Simulation summary

| crystal | symmetry | system | measured | theory | remark | compression modulus [GPa] |
|---|---|---|---|---|---|---|
| orthorhombic ZnNi2Ra | No. 51 | - | - | r2SCAN | - | 38 |
| orthorhombic Zn5Ba | No. 63 | - | - | r2SCAN | - | 58 |
| DyVO4 | I41/amd | on the r2SCAN structure | bulk modulus 140 GPa (from the elastic constants) | RPA | - | 144 |
| orthorhombic GeSe2 | No. 43 | - | - | PBEsol | - | 19 |
| tetragonal Sn2InMg9 | No. 123 | - | - | r2SCAN | - | 47 |
| ScInTeO6 | P312 | - | - | r2SCAN | - | 165 |
| monoclinic AlAuS2 | No. 12 | - | - | PBEsol | - | 86 |
| cubic ordered Mg0.25Cd0.75O | No. 215 | - | - | r2SCAN | - | 111 |
| rhombohedral ordered Sn0.875Ge1.125O3 | No. 146 | - | - | r2SCAN | - | 37 |
| orthorhombic Al2PdLa | No. 63 | - | - | r2SCAN | - | 86 |
| tetragonal NbCoMnSi2 | No. 119 | - | - | PBEsol | not the ground state | 207 |
| antiperovskite Na3OCl | - | - | - | r2SCAN | - | 37 |
| rhombohedral PdSrBr6 | No. 148 | - | - | PBEsol | - | 27 |
| monoclinic Al2Zn4Zr3 | No. 12 | - | - | r2SCAN | - | 116 |
| Sc2Mg3Cu4 | P-3m1 | - | - | r2SCAN | - | 77 |
| rhombohedral Ag6TlF12 | No. 148 | - | - | r2SCAN | - | 65 |
| tetragonal CoPtSi | No. 129 | - | - | PBEsol | - | 242 |
| tetragonal HfSb2 | No. 129 | - | - | r2SCAN | - | 93 |
| SrFe2PAs | I4mm | - | - | PET-OMAD-S (machine-learned potential) | - | 80 |
| tetragonal InCs4Br5 | No. 79 | - | - | r²SCAN+rVV10 | - | 12 |
| CoBO3 | R-3c | - | - | r2SCAN | - | 243 |
| tetragonal Ga2ZnNiBa | No. 123 | - | - | r2SCAN | - | 64 |
| Na3BiSe3 | P213 | - | - | r²SCAN+rVV10 | - | 25 |
| tetragonal NiMo9Si6 | No. 121 | - | - | r2SCAN | - | 251 |